Computed values

r²SCAN+rVV10 with HSE06 band edges run on ZrN(100)/1L-MoSi₂N₄ contact (remark: this method failed a lab check: a barrier's change between two contacts, against spectra) finished: n-type SBH = -0.101 eV, p-type SBH = 2.48 eV
r2SCAN run on Pd5Pt in C2/m (remark: metallic, and in good metals electrons carry most of the heat) finished: Pugh's ratio B/G = 3.22, longitudinal sound velocity vL = 4.57 km s⁻¹, vt = 2.14 km s⁻¹, average elastic wave velocity vm = 2.41 km s⁻¹, characteristic Debye temperature Θ = 291 K, minimum lattice thermal conductivity = 0.81 W m-1 K-1
HSE06 run on L12 CrPt3 in Pm-3m finished: density of states within about 0.4 eV of the Fermi energy = 0.801 states/eV per atom, degree of spin polarisation around EF = 48.42 %, largest on-site spin moment = 3.400 μB [measured: ordered moment 2.88 μB (for Cr, polarized neutron diffraction)]
r²SCAN-L run on SrScAg₂Ga₂ in P3̄m1, +1.5% uniaxial strain along [0001] finished: density of states within about 0.2 eV of the Fermi energy = 0.524 states/eV per atom, E_strain = 1.027 meV per atom, σ_uniaxial (tensile > 0) = 1.002 GPa